Calculated properties

| Compound | Space group | System | Functional | Remark | Result | experimental value |
|---|---|---|---|---|---|---|
| corundum-type In2O3 | - | - | GGA-PBEsol | doubtful | static dielectric constant κ 13.2 | - |
| rock-salt YSe | - | - | GGA-PBEsol | - | lattice parameter along the a axis 5.691 angstrom; mass density 6.051 g cm⁻³; average nearest-neighbour interatomic distance 2.845 angstrom | a = 5.711 Å (NaCl type, 298 K) |
| Ca2CdAs2 | No. 36 | - | r2SCAN+rVV10 | - | net magnetic moment μ 0.00 Bohr magnetons per atom | - |
| V2AlC | No. 194 | on the lattice of Ti2AlC | GGA-PBE | - | density of states within about 0.2 eV of the Fermi energy 0.707 states/eV per atom | - |
| zinc-blende BeSe | - | - | GGA-PBEsol | - | lattice parameter along the a axis 5.123 angstrom; mass density 4.345 g cm⁻³; average nearest-neighbour interatomic distance 2.219 angstrom | a = 5.139 Å (sphalerite, 298 K), density 4.315 g/cm³ (sphalerite) |
| Hf5Os4Ir | No. 123 | - | GGA-PBE | - | net magnetic moment μ 0.00 Bohr magnetons per atom | - |
| TiNbAl6 | No. 65 | - | r2SCAN meta-GGA | - | net magnetic moment μ 0.00 Bohr magnetons per atom | - |
| YGaSe3 | No. 156 | 2D sheet, 1 layer | DFT-LDA | - | cleavage energy Ecl 0.31 J/m2 | - |
| Rb2LiVO4 | No. 36 | wavelength: 1064 | at 1064 nm, r2SCAN carried to HSE06's gap by Miller's rule | - | d_eff (1064 nm, best phase-matching direction) 0.00 pm/V; d_eff²/n³ for phase-matched SHG at 1064 nm 0.00 pm²/V²; orientationally averaged second-order non-linear coefficient d for a 1064 nm pump 1.20 pm/V; largest nonlinear optical coefficient d at 1064 nm with all waves polarised in the same direction 1.98 pm/V | - |
| GdCoAl | No. 166 | - | r2SCAN meta-GGA | - | mass density 7.42 g cm⁻³; energy above the convex hull of competing phases 81 meV atom⁻¹; energy of cohesion 4.41 eV per atom; electronic DOS g(EF) 0.66 per eV per atom | - |
| alpha′-Ag3In | - | at 5 GPa | GGA-PBEsol | - | Fermi velocity averaged over the Fermi surface 12.59 10⁵ m/s; isotropic shear modulus μ (Hill approximation) 33.54 GPa; aggregate Young's modulus Y (VRH) 92.79 GPa; c11 151.9 GPa; c12 122.4 GPa; c44 57.56 GPa | Ag3In (alloy, P63/mmc) at ambient pressure: Young's modulus 82.3 GPa (303 K, nanoindentation) |
| rock-salt ScAs | Fm-3m | at 2 GPa | r2SCAN meta-GGA | - | electrical resistivity at 300 K 15.7 uOhm cm | ScAs (Fm-3m) at ambient pressure: resistivity 219 μΩ cm (powder, 300 K, four-lead) |